Computed values

- Mg14CoVO16 (Pmmm): r2SCAN+U effective mass of holes in the c direction 25 m0
- (100) Ni6SnSe2 surface (I4mm), 3.6 Å film: GGA-PBEsol electronic density of states near the Fermi level (within about 0.2 eV) 1.184 states/eV per atom
- RbNaGeO3 (Pna2_1): r²SCAN calculated Eg (direct) 3.95 eV
- YbB2O4 (Pbcn), at 300 K: r²SCAN median group velocity vg of the heat carriers in the direction of maximum thermal conductivity 4.4 km s⁻¹
- Ca3AlGa2Si2TaO14 (C2): HSE06 highest Γ-point phonon frequency of the simulation cell 1008 1/cm, mixing enthalpy with respect to P321 Ca3Ga3Si2TaO14 and P321 Ca3Al3Si2TaO14 0.421 meV atom⁻¹
- Ba3Al2Si2 (Immm): r²SCAN maximum phonon frequency 369 1/cm, phonon band center 155 1/cm, Debye temperature ΘD based on the mean phonon frequency ⟨ω⟩ 298 K, largest gap in the phonon spectrum 20 1/cm, zero-point energy 28.9 meV atom⁻¹, specific isochoric heat capacity cv at T = 298 K 0.315 J/(g K)
- Sr2IrPt3Al4 (C222): HSE06 electronic density of states near the Fermi level (within about 0.4 eV) 0.352 states/eV per atom
- SrPt2InSb (P2_1/m): r²SCAN elastic tensor component C44 29.0 GPa, elastic tensor component C55 28.7 GPa, elastic tensor component C66 12.5 GPa, elastic tensor component C15 6.3 GPa, elastic tensor component C25 -5.6 GPa, elastic tensor component C35 1.8 GPa
- SrMnI4 (C2/m): r2SCAN+U+rVV10 magnetization M 0.00 μB/atom
- CsCrP2Se5S2 (C2): r2SCAN+rVV10 ⟨V_Bader⟩(Cs) 38.3 Å3, ⟨V_Bader⟩(Cr) 10.6 Å3, ⟨V_Bader⟩(P) 13.6 Å3, ⟨V_Bader⟩(Se) 32.3 Å3, ⟨V_Bader⟩(S) 30.6 Å3
- Au3Cu (P4/mmm): HSE06 (remark: doubtful: it includes the strain energy of another functional's geometry) ΔHf -0.04 eV per atom [observed: Au3Cu (phase not stated): formation enthalpy = -16.1 kJ/mol (298 K)]
- C28H28N2Ni2O14 (P-1): HSE06 calculated Eg (direct) 3.61 eV
- ordered GaAs0.875P0.125 (F-43m): r²SCAN (remark: without LO-TO splitting) highest Γ-point phonon frequency 336 1/cm
- KNa2TlCl4 (P2/m): r2SCAN+rVV10 hull distance 28 meV atom⁻¹, cohesive energy per atom 3.27 eV per atom, ρ_calc 3.43 g/cm³, formation enthalpy with spin-orbit coupling -1.899 eV per atom
- Li4In2Al2Se3S5 (P1): GGA-PBEsol unit cell dimension a 6.748 Å, lattice parameter b 6.765 Å, lattice parameter c 8.098 Å, ρ_calc 3.321 g/cm³, average nearest-neighbour interatomic distance 2.354 Å, d_min(Al–first shell) 2.259 Å
- Fddd SrN6(011)/I-42d CuInSe2(110): r2SCAN+rVV10 separation work 0.504 J m⁻², minimum atom–atom distance between film and substrate 2.08 Å, dipole-induced potential shift at the interface -0.398 eV
- Fm-3m ThO2(111)/Fm-3m CeO2(111): r2SCAN+rVV10 separation work 2.10 J m⁻², minimum atom–atom distance between film and substrate 2.39 Å, dipole-induced potential shift at the interface -0.0893 eV
- SrPdGa3 (Cmcm): r²SCAN electric field gradient (EFG) Vzz at strontium nuclei -1.68 ×10²¹ V/m², quadrupole asymmetry parameter for strontium 0.42, absolute value of eQV_zz/h at the strontium nucleus 12.4 MHz, highest ν_NQR(Sr) 2.03 MHz
- vanadium pentoxide (V2O5) (Pbam): HSE06 calculated bandgap 2.64 eV [observed: V2O5 (Pmmn): optical gap = 2.31 eV (powder, diffuse reflectance)]
- BeCdHgSe3 (Cm): HSE06 calculated Eg (direct) 1.475 eV
- CrMoB (P4/mbm), 1 + 1 superlattice: LDA electronic density of states near the Fermi level (within about 0.4 eV) 0.767 states/eV per atom
- Cs2V2O6·H2O (Pbcm): r²SCAN me*[001] 2.6 m0
- Pr2MnCoC2 (P4_2/mcm): r²SCAN energy gain of the most stable altermagnetic configuration over the lowest non-altermagnetic one -75.6 meV per magnetic atom
- Sn2OF2 (P4_2/nmc): SevenNet-l3i5 (machine-learned potential) ΔHf -1.87 eV per atom
- MnSn2Te4 (R-3m): r2SCAN+rVV10 atomic volume 29.8 Å³/atom
- InGaAsSb (Pmm2), -1.5% uniaxial strain along [100]: GGA-PBEsol min. optical phonon freq. at Γ (imag. as negative) 30.56 1/cm
- Hf2TiSe6 (C2/m): r2SCAN+rVV10 bulk elastic modulus 34 GPa
- Ca3Ag2Ge4 (C2/m): r²SCAN plasma frequency 3.10 eV, square root of the mean-square Fermi velocity 4.25 ×10⁵ m/s, λ × ρ0 23.3 ×10⁻¹⁶ Ω m², minimum plasma energy ħω_p 2.00 eV, maximum plasma energy ħω_p 3.92 eV, ρ0λ along the best axis 15.4 ×10⁻¹⁶ Ω m²
- Zr6CBi (R-3): r²SCAN bulk elastic modulus 109 GPa
- TaRh3 (P6_3/mmc): SOGGA (remark: without LO-TO splitting) highest Γ-point phonon frequency 260 1/cm
- NaPd3H2 (Cmmm): r²SCAN interband imaginary permittivity ε″ at 3 eV 8.5, interband imaginary permittivity ε″ at 5 eV 3.6
- LuGdO4 (Cm): TM magnetization M 1.17 μB/atom